Al4P3As (P-4m2); HSE06@PBE; theoretical smallest direct gap: 2.195 eV
Na9Li16Lu6Ir5 (Pmm2); DFT-r2SCAN; formation energy: -0.28 eV/atom
B11 TiAu (P4/nmm); DFT-PBE; volume: 17.1 Å³/atom; vs observed: TiAu (Pm-3m): volume = 17.23 Å³/atom (diffraction)
Rb2TlAuS2 (C2/c); r²SCAN+rVV10; net magnetic moment: 0.00 μB/atom
LaOSe (Cmce); DFT-r2SCAN; volume: 21.0 Å³/atom
Ba2Sc4ZrTiO12 (Pm); DFT-PBEsol (remark: doubtful); hole mass (harmonic mean over directions): 1.741 m_e
Na2BaUOS4 (Imm2); DFT-r2SCAN; energy above competing phases: 125 meV/atom
Cs3RhClF5 (C2/m); DFT-HSE06; theoretical least direct gap: 4.24 eV
GeTi3O8 (P312), -4.5% uniaxial strain along [0001]; DFT-PBEsol (remark: doubtful); hole mass (harmonic mean over directions): 2.631 m_e
rhombohedral BaCeO3 (R-3c); DD-r²SCANH with spin-orbit coupling; theoretical band gap: 4.41 eV; vs observed: BaCeO3 (Pnma): optical gap = 3.1 eV (powder, onset of absorption edge, air-annealed, optical transmission)
Mg2Zn2Mo5N9 (R3m); DFT-PBEsol; density: 7.37 g/cm³; states at Fermi level: 0.14 per eV per atom
Al2GaN3 (I4/mmm), on the lattice of Sc2GaN3; DFT-r2SCAN (remark: doubtful); hole mass (harmonic mean over directions): 0.755 m_e
NaAlGa (P4/nmm), on the lattice of NaAlSi; DFT-PBEsol (remark: doubtful); phonon-limited resistivity at 300 K: 24.5 μΩ cm
WMoP2SbAs (Cm), 1 + 1 superlattice; rSCAN; theoretical band gap: 0.00 eV
CuAl (Pmmn); DFT-PBEsol; electron-phonon coupling constant λ: 0.227; electrons' mean free path at 300 K: 20.39 nm
K2CuAuF6 (I4/mmm); DFT-r2SCAN; density: 4.91 g/cm³; cohesive energy: 3.51 eV/atom; states at Fermi level: 0.05 per eV per atom